tetragonal Zn2La3Ca (space group P4/mmm) by r2SCAN → average Bader volume of Ca 23.4 Å3, average Bader volume of La 33.5 Å3, average Bader volume of Zn 29.6 Å3
Sn4Sb3 (space group R-3m) by r2SCAN+rVV10 → resistivity–mean free path product along the worst axis 25.9 ×10⁻¹⁶ Ω m²
CrNi5 (space group Cmmm) by HISS → net spin moment 1.52 μ_B/atom
hexagonal VSe (space group P63/mmc), +1.2% isotropic strain within the (10-10) plane by r2SCAN (remark: not the ground state) → lattice constant c 6.273 Å, volumetric mass density 5.519 g/cm^3, avg. NN distance rNN 2.684 Å, minimum first-shell coordination distance d_min of Se 2.684 Å, distance from selenium to the furthest atom in its first coordination sphere 2.699 Å, strain component in the direction normal to (10-10) -0.936 % [measured: unstrained VSe (P63/mmc): a = 3.66, c = 5.988 Å (powder)]
triclinic C5H10Cl2CuN4 (space group P-1) by r2SCAN+rVV10 → VBM offset between the two spin channels 0.00 eV, opposite-spin CBM relative to the overall CBM 2.26 eV
Sr2Pd6Sb3 (space group P-62m) by r2SCAN → D(EF) with spin-orbit interaction 0.23 per eV per atom
wurtzite CdSe, +2% isotropic strain within the (10-10) plane by PET-OMat-S (machine-learned potential) → frequency of the lowest Γ-point optical mode (negative values denote imaginary frequencies) 37.10 cm^-1
rhombohedral Sr4As2BrI (space group R-3m) by HISS → c13 16.57 GPa, c33 42.65 GPa, c44 16.26 GPa, ν (Hill average) 0.242, speed of sound (longitudinal, polycrystalline) 3.562 km s⁻¹, aggregate shear-wave velocity VS 2.079 km s⁻¹
a-SiO2/a-HfO2 heterostructure with a ternary oxide interlayer of 50 cation% Ag and 50 cation% Ba by r2SCAN (remark: a learned potential made the glass) → extra thickness 2.49 Å, energy relative to the crystalline oxide, normalised per cation -0.775 eV
HoTl (110) on a BeSe (110) substrate by r2SCAN+rVV10 (remark: this method failed a lab check: work of separation) → W_sep 1.19 J/m2
monoclinic TlSbO2 (space group C2/c) by r2SCAN → r2SCAN electronic dielectric constant 5.14
monoclinic Nb2O5 (space group C2/m), uniaxial [100] strain of -0.8% by r2SCAN → frequency of the lowest Γ-point optical mode (negative values denote imaginary frequencies) 86.48 cm^-1, mean electronic dielectric constant ε∞ 3.994, n∞ (orientational average) 1.998 [measured: unstrained Nb2O5 (B, C2/c): refractive index 2.64 (at 632.8 nm)]